Computed values

- Pb$_3$Zr$_2$TiO$_9$ (lead zirconium titanium oxide) (Cm): r²SCAN volume per atom 14.1 Å^3/atom
- BaLa2Ir (R-3m): vdW-DF-cx volume per atom 36.4 Å^3/atom
- TlPN$_2$ (I-42d): r²SCAN volume per atom 13.0 Å^3/atom
- BaCu$_2$Ga intermetallic (R-3m): r²SCAN volume per atom 22.5 Å^3/atom
- CaWSe$_4$ (calcium tungsten selenide) (I4$_1$/a): PBEsol volume per atom 26.8 Å^3/atom
- Pt$_2$Cu$_3$ intermetallic (R-3m), -2.4% biaxial strain in the (0001) plane: MEAM (force field) volume per atom 13.2 Å^3/atom
- zircon-type YCrO$_4$: revPBE+D3 (remark: D3 may have made this false) volume per atom 13.5 Å^3/atom; vs experimental value: volume = 13.17 Å³/atom (diffraction)
- TiMo$_7$ intermetallic (P4/mmm): PET-OMat-S (machine-learned potential) volume per atom 15.7 Å^3/atom
- MgZn$_7$Ge$_4$O$_{16}$ (P2/m): r²SCAN volume per atom 10.3 Å^3/atom
- Mo2CuB2 (Immm): r²SCAN volume per atom 10.5 Å^3/atom
- Y7Ta3O18 (P-1): r2SCANh volume per atom 12.7 Å^3/atom
- Ga2AsPSe6Te2 (P1): PET-OMat-S (machine-learned potential) volume per atom 30.0 Å^3/atom
- MgGaON (Pca2$_1$): r²SCAN volume per atom 11.7 Å^3/atom
- WPt$_2$Pd$_2$ intermetallic (C2/m): MACE-MPA-0 (machine-learned potential) volume per atom 15.3 Å^3/atom
- Mg$_2$NF (I4$_1$/amd): r2SCAN+rVV10 volume per atom 10.8 Å^3/atom; vs experimental value: volume = 11.00 Å³/atom (diffraction)
- Ba$_3$LaTa$_2$O$_9$ (barium lanthanum tantalum oxide) (P-3m1): r²SCAN volume per atom 15.5 Å^3/atom
- wurtzite CdO, -2% uniaxial strain along [11-20]: LDA volume per atom 15.4 Å^3/atom; vs experimental value: unstrained CdO (Fm-3m): volume = 12.95 Å³/atom (diffraction)
- Ba$_2$CaLaTe$_4$ (barium calcium lanthanum telluride) (P2/m): r2SCAN+rVV10 volume per atom 37.4 Å^3/atom
- PrZnGa intermetallic (P6$_3$/mmc): r²SCAN volume per atom 22.4 Å^3/atom
- Ti$_2$CrB$_6$ (titanium chromium boride) (P6/mmm): r²SCAN volume per atom 8.3 Å^3/atom
- Y3Cu11Si4 (P63/mmc): r²SCAN volume per atom 14.4 Å^3/atom
- UReB$_3$ (uranium rhenium boride) (P6$_3$/mmc): r²SCAN volume per atom 11.3 Å^3/atom; vs experimental value: volume = 11.40 Å³/atom (diffraction)
- wurtzite ZnO: PET-OMAD-S+D3(BJ) (machine-learned potential) volume per atom 11.6 Å^3/atom; vs experimental value: volume = 11.80 Å³/atom (diffraction)
- double perovskite Sr$_2$AlTaO$_6$ (Fm-3m): PET-OMAD-S (machine-learned potential) volume per atom 11.7 Å^3/atom
- TiNbAlC (P63mc): r²SCAN volume per atom 14.2 Å^3/atom
- Tm$_2$Co$_7$B$_3$ (thulium cobalt boride) (P6/mmm): r²SCAN volume per atom 11.3 Å^3/atom
- Ag2CoV2Se6 (C2/m): r²SCAN volume per atom 22.2 Å^3/atom
- Sr$_2$CaZn intermetallic (P4mm): MS-B86bl volume per atom 40.9 Å^3/atom
- Ti$_4$CSb$_2$ (I4/mmm): r²SCAN volume per atom 17.6 Å^3/atom
- RbLiSnSb$_2$ (rubidium lithium tin antimonide) (I-4m2): r2SCAN+rVV10 volume per atom 31.4 Å^3/atom
- C$_{12}$H$_{13}$NO$_3$RuSi (P-1): r2SCAN+rVV10 volume per atom 10.8 Å^3/atom
- Zr$_3$Ga intermetallic (P6$_3$/mmc): r²SCAN volume per atom 20.7 Å^3/atom